Simulation summary

compound  symmetry  case  observed  functional  remark  volume [Å³/atom]
Cu6Si2O7  P2/c  -  -  SevenNet-0 (machine-learned potential)  -  11.8
CoPd2IrGe8 (cobalt palladium iridium germanide)  C2  -  -  DFT-LDA  -  15.8
Co4Si (cobalt silicide)  I4/m  -1% axial strain in the [001] direction  -  HSE06 hybrid DFT  -  11.4
NaRhGeO4  Pmmn  -  -  r2SCAN meta-GGA  -  12.1
Ba-Pt compound BaPt3  R-3m  -3% axial strain in the [11-20] direction  -  r2SCAN meta-GGA  -  24.2
Ra2Ca2Sb2O  I4/mmm  -  -  r²SCAN+rVV10  -  31.5
LaCoSb (lanthanum cobalt antimonide)  I4_1md  -  -  DFT-LDA  -  22.4
Ca2PdPtAu2Al4  Amm2  -  -  HSE06 hybrid DFT  -  19.8
TaVIr2O8 (tantalum vanadium iridium oxide)  Immm  -1% (001) biaxial strain  -  HSE06 hybrid DFT  doubtful  10.5
Cr7N  P-1  no spin  -  r2SCAN meta-GGA  -  10.8
L12 Pt3Al  -  -  -  vdW-DF2  -  16.6
LiGaCl4 (lithium gallium chloride)  I-4  -  -  HSEsol  -  27.0
ZnTe (zinc telluride)  P6_3/mmc  pressurized to 4 GPa  ZnTe (F-43m) at ambient pressure: volume 28.22 Å³/atom (diffraction)  r2SCAN meta-GGA  -  26.8
Nb4W3Mn  P4/mmm  -  -  r2SCAN meta-GGA  -  16.5
Mn-Cr-Pt compound MnCr3Pt12  Im-3m  -  -  MACE-MPA-0 (machine-learned potential)  -  15.1
C16H18Cl2N4  P-1  -  volume 10.34 Å³/atom (295 K, diffraction)  r²SCAN+rVV10  -  9.5
WNbCSn  P-6m2  -  -  MS-B86bl  -  15.2
LaRhPdSbAs  P4/nmm  -  -  MACE-MPA-0 (machine-learned potential)  -  21.0
LaBiO2Se  P2_1/m  -3% axial strain in the [001] direction  -  r2SCAN meta-GGA  -  21.0
K2CP2  C2/m  -  -  HSE06 hybrid DFT  -  29.7
CsH (cesium hydride)  R3m  -  CsH (Fm-3m): volume 32.40 Å³/atom (diffraction)  DFT (PBEsol)  -  30.1
PtAgF6 (platinum silver fluoride)  C2/m  -  -  r2SCAN meta-GGA  -  14.7
PrB6 (praseodymium boride)  Pm-3m  -  volume 10.00 Å³/atom (diffraction)  DFT (PBEsol)  -  10.0
C19H16AuClN2  Cc  -  -  r²SCAN+rVV10  -  10.2